{"formula": "Ti₂MnSe₃S₃", "sg": "Cm", "xc": "rVV10", "net spin moment [Bohr magnetons per atom]": 0.32}
{"formula": "K₂SnF₄", "sg": "Fdd2", "xc": "HSE06", "computed energy gap [eV]": 4.41}
{"formula": "Ti₅Te₄ (110)/MgF₂ (100) stack", "xc": "r2SCAN+rVV10", "shortest distance across the interface [angstrom]": 2.23, "interfacial dipole shift [eV]": 0.08}
{"formula": "Rb₂Eu₂SbAs", "sg": "P4mm", "xc": "r2SCAN+rVV10", "E_above_hull [meV per atom]": 76, "cohesive energy [eV/atom]": 2.99, "mass density [g/cm3]": 4.67, "formation energy E_f calculated with spin–orbit coupling (SOC) [eV/atom]": -0.937}
{"formula": "K₃Ba₂NpO₆", "sg": "C2/m", "xc": "HSE06", "computed direct band gap [eV]": 3.16}
{"formula": "fresnoite (Ba₂TiSi₂O₈)", "xc": "r2SCAN with HSE06 band edges", "remark": "only lower bounds", "p-type limit of E_F − E_V [eV]": 2.02}
{"formula": "Ba₂AuZn₃", "sg": "Fmmm", "xc": "r²SCAN", "interband part of Im ε(ω) at a photon energy of 3 eV": 3.1, "interband part of Im ε(ω) at a photon energy of 5 eV": 4.3}
{"formula": "Y4C7", "sg": "P21/c", "case": "interstitial H, in the growth that favours it most", "xc": "r2SCAN with HSE06 band edges", "defect formation energy at mid-gap [eV]": 0.06}
{"formula": "Mg₄ZnO₅", "sg": "R-3m", "xc": "PET-OMAD-S (machine-learned potential)", "lowest Γ-point phonon frequency excluding acoustic modes (imaginary reported as negative) [cm^-1]": 113.4, "average lattice thermal conductivity at 300 K [W m-1 K-1]": 12.04, "κ_L perpendicular to c at 300 K [W m-1 K-1]": 14.64, "κ_ph ∥ c at 300 K [W m-1 K-1]": 6.836, "average κ_L at 300 K (isotopically pure) [W m-1 K-1]": 12.67}
{"formula": "Ta₃Ni₂ (110)", "sg": "I4/mmm", "case": "6.7 Å film", "xc": "HSEsol", "computed energy gap [eV]": 0.00}
{"formula": "CeRhGa", "sg": "Pnma", "xc": "r²SCAN", "d ln μ/d ln V of the magnetic moment μ": 1.65, "bulk modulus of elasticity [GPa]": 81.4}
{"formula": "Ba₅Ru₂O₉I₂", "sg": "R-3m", "xc": "r2SCAN+rVV10", "mass density [g/cm3]": 5.50, "formation energy with respect to competing phases [meV per atom]": 24, "cohesive energy [eV/atom]": 5.25}
{"formula": "C₁₂H₁₆Br₂CuN₈", "sg": "C2/c", "xc": "r2SCAN+rVV10", "conduction-band density-of-states effective mass [m_0]": 16, "N_c at 300 K [cm⁻³]": 1.6e+21, "energy offset of the next same-spin conduction band [eV]": 0.00, "energy separation to the opposite-spin conduction band minimum [eV]": 2.18, "effective hole mass for density of states calculations [m_0]": 16, "effective valence band density of states (300 K) [cm⁻³]": 1.7e+21}
{"formula": "Hf₂CB", "sg": "P4/nmm", "xc": "PBEsol", "formation energy per atom [eV/atom]": -0.72}
{"formula": "La3C2", "sg": "P-3m1", "xc": "r2SCAN+rVV10", "first-neighbor distance r(La–C) [angstrom]": 2.53}
{"formula": "bixbyite In₂O₃", "case": "magnesium-for-indium substitution complexed with a vacant indium site", "xc": "HSE06", "remark": "Mg_In–v_In(-4) may not be converged", "E_bind (> 0 is attractive) for (Mg_In-Va_In)′′′′ formed from Mg_In′ + Va_In′′′ [eV]": -1.04}
{"formula": "rock-salt LaP", "sg": "Fm-3m", "case": "holes", "xc": "HSE06 with spin–orbit coupling", "maximum power factor divided by relaxation time at 300 K [×10¹⁰ W/(m K² s)]": 16, "maximum power factor divided by relaxation time at 600 K [×10¹⁰ W/(m K² s)]": 58, "maximum power factor divided by relaxation time at 900 K [×10¹⁰ W/(m K² s)]": 110}
{"formula": "a-Zr₀.₅₈Hf₀.₄₂O₁.₂₁₇N₀.₅₂₂", "xc": "r2SCAN+rVV10", "remark": "a learned potential made the glass", "ρ [g/cm3]": 7.47}
{"formula": "FeNbO₄", "sg": "Pna2₁", "xc": "HSE06", "computed direct band gap [eV]": 3.74, "experiment": "FeNbO4 (alloy, Pbcn): band gap 2.08 eV (photoelectrochemical spectral response)"}
{"formula": "ScTiSn", "sg": "P4/nmm", "xc": "r²SCAN", "intraband plasma frequency [eV]": 2.19, "RMS Fermi velocity [×10⁵ m/s]": 2.47, "resistivity–mean free path product (ρλ) [×10⁻¹⁶ Ω m²]": 28.6, "lowest Drude plasma frequency [eV]": 1.21, "ω_p,max [eV]": 2.55, "product of bulk resistivity and mean free path (ρ_0λ) along the optimal axis [×10⁻¹⁶ Ω m²]": 21.9}
{"formula": "CuAlTeSe (110)", "sg": "I2₁2₁2₁", "case": "CuAlTe₂-terminated, with CuAlSe₂ beneath, from the bulk band edges", "xc": "r²SCAN", "E_vac − E_CBM [eV]": 4.00}
{"formula": "K₂PaNpSe₄", "sg": "P2/m", "xc": "r2SCAN+rVV10", "local magnetic moment on Pa [μB]": 1.30, "local magnetic moment on Np [μB]": 3.81}
{"formula": "Ce₇Ni₃", "sg": "P6₃mc", "xc": "r²SCAN", "interband part of Im ε(ω) at a photon energy of 3 eV": 17, "interband part of Im ε(ω) at a photon energy of 5 eV": 5.7}
{"formula": "BaSi", "sg": "Cmcm", "xc": "r²SCAN", "spectral reflectance R(λ) at 450 nm [%]": 43, "spectral reflectance R(λ) at 550 nm [%]": 42, "spectral reflectance R(λ) at 633 nm [%]": 37, "spectral reflectance R(λ) at 650 nm [%]": 36}